Simulation summary

Crystal, Symmetry, System, Functional, Remark, Result, experiment
AgInP₂Se₆, P3̄1c, substitutional Cl on the Se site (Cl_Se), HSE, -, transition level (+1/-1) above Ev 0.92 eV; transition level (+1/-1) below Ec 0.52 eV, -
Zn4STe3, Cm, -, GW (G₀W₀@PBE), -, theoretical band-gap energy 1.32 eV, -
Sc5GaN6, P2/m, -, GGA-PBEsol, without LO-TO splitting, maximum zone-center phonon frequency (no LO-TO splitting) 659 cm⁻¹, -
LuAgW₂O₈, C2/m, -, r²SCAN, -, average volume per atom 12.4 Å^3/atom, -
Li₆TlIrO₆, R3̄m, -, r²SCAN, -, Vzz(O) 8.94 ×10²¹ V/m²; oxygen electric field gradient (EFG) asymmetry parameter 0.52; O quadrupolar coupling constant CQ (absolute value) 5.53 MHz; highest pure quadrupole resonance frequency of oxygen 1.58 MHz, -
RhIn₃, P4₂/mnm, at 2 gigapascals, r²SCAN, -, average volume per atom 21.8 Å^3/atom, -
C₂H₅N₄Cl, P2₁, -, r2SCAN+rVV10, -, Cl 3p orbital occupancy per atom 5.7; band center ε_3p − E_VBM of occupied Cl states -0.36 eV, -
SnGe3, I-42d, "neutral Ge vacancy (next to 2 Ge and 2 Sn), 32-atom cell, Ge-rich", PET-OMat-S (machine-learned potential), -, ΔEf 1.78 eV, -
KVO₂(SO₄)·H₂O, P2₁2₁2₁, -, r²SCAN, -, Vzz(K) 0.75 ×10²¹ V/m²; potassium electric field gradient (EFG) asymmetry parameter 0.79; K quadrupolar coupling constant CQ (absolute value) 1.09 MHz; highest pure quadrupole resonance frequency of potassium 0.600 MHz; Vzz(V) -4.05 ×10²¹ V/m²; vanadium electric field gradient (EFG) asymmetry parameter 0.54, -
zinc-blende Si₀.₅Ge₀.₅, -, uniaxially strained by +0.75% along [110], GFN1-xTB (tight binding), without LO-TO splitting, maximum zone-center phonon frequency (no LO-TO splitting) 332 cm⁻¹, "Si0.5Ge0.5 (diamond-type random alloy, Fd-3m): highest zone-centre phonon 490 cm⁻¹ (film, 300 K, Raman scattering)"
NiCoF4, Cmmm, -, r2SCAN+U, -, elastic stiffness constant C44 40.1 GPa; elastic stiffness constant C55 43.8 GPa; elastic stiffness constant C66 7.5 GPa, -
Sr8P5F, I-4, -, r2SCAN + spin-orbit coupling, -, "Sa (undoped, 900 K) -58 μV K⁻¹; undoped thermopower at 900 K with ∇T along c -632 μV K⁻¹", -
MgPt₆Zn₅, Immm, -, r²SCAN, -, hyperbolic window width 0.00 eV; absorptive part ε2 of the interband dielectric function averaged from 800 to 2500 nm 14, -
K₃Ag₂Zr₄F₂₃, P2₁/c, -, r²SCAN, -, electron density-of-states effective mass 9.6 m_0; electron effective density of states (Nc) at room temperature 7.5e+20 per cm³; energy of the next same-spin conduction band above the lowest conduction band 0.00 eV; separation between the spin-up and spin-down conduction band minima 4.52 eV; hole mass 47 m_0; mdh* 13 m_0, -
Sr₂RuGa, R3m, -, r2SCAN+SOC, -, theoretical band-gap energy 0.00 eV, -
Rb2Pd3ThS6, Fmmm, -, r2SCAN+rVV10, -, band center ε_5f − E_VBM of occupied Th states -1.50 eV; S 3p orbital occupancy per atom 4.6; band center ε_3p − E_VBM of occupied S states -2.45 eV, -